DFT results

SnHfS<sub>2</sub>Te<sub>2</sub> (P-3m1) by rVV10 => lattice parameter a 3.871 angstrom, cell length c 12.51 angstrom, density 6.303 g cm⁻³, avg. NN distance r<sub>NN</sub> 2.783 angstrom
cubic perovskite calcium titanate by HSEsol => lattice parameter a 3.815 angstrom; vs experimental value: a = 3.897 Å (cubic perovskite, high-temperature phase, above 1634 K)
C<sub>2</sub>H<sub>6</sub>N<sub>10</sub>S<sub>2</sub> (P-1), at 6 GPa by r2SCAN+D3(BJ) => lattice parameter a 5.446 angstrom, b-axis lattice constant 5.345 angstrom, cell length c 6.657 angstrom, density 2.222 g cm⁻³, avg. NN distance r<sub>NN</sub> 1.248 angstrom, d<sub>min</sub>(N–first shell) 1.036 angstrom
WMo3SSe7 (P3m1), at 6 GPa by r2SCAN+D3(BJ) => lattice parameter a 3.227 angstrom, cell length c 24.47 angstrom, density 7.951 g cm⁻³, avg. NN distance r<sub>NN</sub> 2.484 angstrom, d<sub>min</sub>(S–first shell) 2.397 angstrom, longest center-to-vertex distance in the S coordination polyhedron 2.397 angstrom
RbBa2P5O15 (Pc) by PBE0 => lattice parameter a 8.758 angstrom, b-axis lattice constant 7.388 angstrom, cell length c 14.045 angstrom, angle β between lattice vectors a and c 128.54 deg
GdFeO3 (Pnma) by PBE+U => lattice parameter a 5.671 angstrom, b-axis lattice constant 7.757 angstrom, cell length c 5.385 angstrom; vs experimental value: a = 5.608, b = 7.668, c = 5.349 Å (powder XRD, on the paper's own axes)
Hf2Zr6ON (I4/mmm) by r²SCAN => lattice parameter a 6.417 angstrom, cell length c 9.101 angstrom, density 8.279 g cm⁻³, avg. NN distance r<sub>NN</sub> 2.450 angstrom
LiAlO2 (P41212) by BLYP => lattice parameter a 5.259 angstrom, cell length c 6.306 angstrom; vs experimental value: a = 5.169, c = 6.268 Å
NiV<sub>4</sub> (Fmmm) by r²SCAN => lattice parameter a 4.195 angstrom, b-axis lattice constant 4.188 angstrom, cell length c 14.42 angstrom, density 6.881 g cm⁻³, avg. NN distance r<sub>NN</sub> 2.538 angstrom, mean bond length at the Ni site for 14-fold coordination 2.705 angstrom
Ni3In4Sn (P4mm), +0.75% uniaxial strain along [110] by r²SCAN => lattice parameter a 3.131 angstrom, cell length c 14.84 angstrom, density 8.608 g cm⁻³, avg. NN distance r<sub>NN</sub> 2.757 angstrom, d<sub>min</sub>(Sn–first shell) 2.719 angstrom, longest center-to-vertex distance in the Sn coordination polyhedron 2.734 angstrom
GaV<sub>2</sub>C MAX phase, Br<sub>C</sub>, 1 in 8 by r²SCAN => lattice parameter a 2.958 angstrom, cell length c 13.10 angstrom, avg. dopant–NN distance (6 neighbors) 2.400 angstrom, volumetric strain based on volume per atom 5.323 %
cesium tetrachloromanganate(II) (C2/m), Sb<sub>Mn</sub>, 1 in 4 by GGA-PBEsol => lattice parameter a 7.321 angstrom, b-axis lattice constant 7.334 angstrom, cell length c 9.080 angstrom, avg. dopant–NN distance (6 neighbors) 2.735 angstrom, volumetric strain based on volume per atom 5.238 %